Computed values

Hf3Sc5In (Imm2) / DFT (PBEsol) / volume 22.2 Å³/atom
Ti2SnN (R3m) / r2SCAN+D3(BJ) / volume 14.0 Å³/atom
rock salt TaN / optB88-vdW / volume 10.8 Å³/atom; vs experiment: TaN (P6/mmm): volume 11.28 Å³/atom (diffraction)
scheelite-type NaTcO4 / DFT (r2SCAN) / volume 13.7 Å³/atom
W5Ir4Ni (P4/mmm) / DFT (r2SCAN) / volume 14.5 Å³/atom
Ca2TlInBr5Cl (P1) / DFT (PBEsol) / volume 33.0 Å³/atom
LaSeS (I4/mmm) / DFT (r2SCAN) / volume 24.2 Å³/atom
Ag3SO4F (P-43m), (001) in-plane biaxial strain of -1.2% / DFT (PBEsol) / volume 13.5 Å³/atom
CdGeAsSb (Cc), (100) in-plane biaxial strain of -1% / DFT (r2SCAN) / volume 27.9 Å³/atom
BaCaCdBr6 (P-31c) / r2SCAN+rVV10 / volume 34.8 Å³/atom
ordered Ga0.5Al1.5NAs (Cm) / r2SCAN+D3(BJ) / volume 15.5 Å³/atom
AgZnIn (P3m1) / DFT (r2SCAN) / volume 19.0 Å³/atom
Ni5GeB (P4/mmm) / DFT (r2SCAN) / volume 10.3 Å³/atom
GaBPSb (I212121) / DFT (LDA) / volume 18.3 Å³/atom
NaLiCuPS4 (I-4), (001) in-plane biaxial strain of -0.8% / CHGNet 0.3.0 (machine-learned potential) / volume 20.3 Å³/atom
CsYSe2 (R-3m) / r2SCAN+rVV10 / volume 32.0 Å³/atom
Cs2Al2BiAsH2 (P3m1), 1:1 superlattice / TPSS / volume 27.9 Å³/atom
BaBe2As2 (I4/mmm) / r2SCANh / volume 19.7 Å³/atom
BaMgHgF6 (Imma) / DFT (r2SCAN) / volume 14.6 Å³/atom
zinc-blende GaN (F-43m) / optPBE-vdW / volume 11.8 Å³/atom; vs experiment: GaN (P63mc): volume 11.52 Å³/atom (diffraction)
L12 Pt3Ag, +1.6% uniaxial deformation along [001] / EAM (force field) / volume 15.1 Å³/atom; vs experiment: unstrained Pt3Ag (Pm-3m): volume 14.83 Å³/atom (diffraction)
C10H8N2S2 (P21/c) / HSE06+D3 / volume 11.0 Å³/atom; vs experiment: volume 10.94 Å³/atom (153 K, diffraction)
BaAu2Br8 (I422) / r2SCAN+rVV10 / volume 32.9 Å³/atom
ordered Hg0.375Zn0.625S0.875Se0.125 (P3m1) / DFT (PBEsol) / volume 21.8 Å³/atom
Zr2N (I41/amd), (001) in-plane biaxial strain of +3% / DFT (PBEsol) / volume 16.6 Å³/atom
SiSe2 (P-4m2) / HSE06+D3 / volume 23.5 Å³/atom; vs experiment: SiSe2 (Ibam): volume 28.28 Å³/atom (diffraction)
BaIrPb (P4/nmm) / DFT (PBEsol) / volume 28.4 Å³/atom
CuHg2InSe4 (I-42m) / rSCAN / volume 27.1 Å³/atom
CoSi (Pnma) / SOGGA / volume 11.1 Å³/atom
Ti3Ni3GeSi2 (Imm2) / DFT (r2SCAN) / volume 14.4 Å³/atom
Li4Pa3NpTe8 (R-3m) / r2SCAN+rVV10 / volume 28.8 Å³/atom
K2PtBr4 (P4/mmm) / DFT (r2SCAN) / volume 34.0 Å³/atom